crystal  symmetry  case  theory  remark  result  experimental value
CsYCdSe3  Cmcm  on the r2SCAN+rVV10 structure  HSE06  -  computed band gap 3.14 eV  optical gap = 2.54 eV (for light along the 11.1 Å axis, at an unstated temperature, by optical absorption, on a single crystal)
orpiment (diarsenic trisulfide)  -  -  r2SCAN+D3  -  formation energy -0.17 eV/atom  formation enthalpy = -83 kJ/mol (orpiment, single crystal, 298 K)
monoclinic MoO2(10-1)/Cu2SiS3(010)  -  -  r2SCAN+rVV10  this method failed a lab check: work of separation  work of separation 1.64 J/m²  -
AgInSe2 (silver indium diselenide)  #31  -  LAK  doubtful: it includes the strain energy of another functional's geometry  formation energy -0.53 eV/atom  AgInSe2 (I-42d): formation enthalpy = -241.8 kJ/mol